The ionization potential is 5.14 eV for sodium, 7.65 eV for magnesium, 5.99 eV for aluminum, 8.15 eV for silicon, 10.49 eV for phosphorus, 10.36 eV for sulfur, 12.97 eV for chlorine, 15.76 eV for argon, 4.34 eV for potassium and 6.11 eV for calcium.